First-principles data

Al$_6$NbZr (#123) by r²SCAN => average volume per atom 16.6 Å³/atom
GaAuTi$_6$ (#200) by r²SCAN => average volume per atom 16.3 Å³/atom
ScV0.25P0.75O4 (I41/amd), random alloy by r²SCAN => average volume per atom 10.8 Å³/atom
LiAg2VO4 (Cc) by r²SCAN => average volume per atom 13.5 Å³/atom
MgLa$_2$O$_2$ (#139) by PBEsol => average volume per atom 23.4 Å³/atom
ordered GaSe$_{0.25}$S$_{0.75}$ (#12), C2/m site ordering, fraction of unlike pairs = 50% by HSE06+D3 => average volume per atom 22.8 Å³/atom
WPtNi2 (I-4m2) by HSE06 => average volume per atom 12.7 Å³/atom
CuCa$_2$O$_3$ (#71) by PBEsol => average volume per atom 12.3 Å³/atom; vs expt.: volume = 12.56 Å³/atom (diffraction)
Ca2CrO4 (I4/mmm) by MACE-MPA-0 (machine-learned potential) => average volume per atom 12.2 Å³/atom
InPd$_2$Sr$_2$ (#15) by r²SCAN => average volume per atom 25.7 Å³/atom; vs expt.: volume = 25.54 Å³/atom (diffraction)
ordered BeTe$_{0.5}$Se$_{0.5}$ (#115) by r2SCAN+rVV10 => average volume per atom 19.6 Å³/atom
anti-Th3P4-type Bi$_3$La$_4$ by r²SCAN => average volume per atom 34.9 Å³/atom
PbCu6O2(SeO3)2Cl5 (C2/m) by r2SCAN+U+rVV10 => average volume per atom 16.9 Å³/atom; vs expt.: volume = 17.23 Å³/atom (293 K, diffraction)
Mg2Zn2SiN4 (I-42m) by r²SCAN => average volume per atom 11.3 Å³/atom
Sn$_2$In$_2$AuSb (#166) by LDA => average volume per atom 24.4 Å³/atom
Sc$_2$SbS (#187) by PET-MAD-S 1.6 (machine-learned potential) => average volume per atom 21.9 Å³/atom
VNiAg$_2$Se$_4$ (#111) by r2SCAN+rVV10 => average volume per atom 25.2 Å³/atom
wurtzite BeO (P63mc), -2% biaxial strain in the (10-10) plane by PET-MAD-S 1.6 (machine-learned potential) => average volume per atom 6.6 Å³/atom; vs expt.: unstrained BeO (P63mc): volume = 6.90 Å³/atom (diffraction)
Be$_2$TlKF$_8$ (#12) by r²SCAN => average volume per atom 14.6 Å³/atom
Cu$_5$Cr (#65) by HSE06 => average volume per atom 12.8 Å³/atom
Br$_2$Cl (#63) by r2SCAN+rVV10 => average volume per atom 30.5 Å³/atom
Al$_9$BeBO$_{16}$ (#160) by r²SCAN => average volume per atom 8.9 Å³/atom
U2Fe3Si (P63/mmc) by LDA => average volume per atom 13.3 Å³/atom
Al$_2$BaO$_4$ (#40) by rigid-ion Morse (force field) => average volume per atom 14.5 Å³/atom; vs expt.: Al2BaO4 (P6322): volume = 14.82 Å³/atom (diffraction)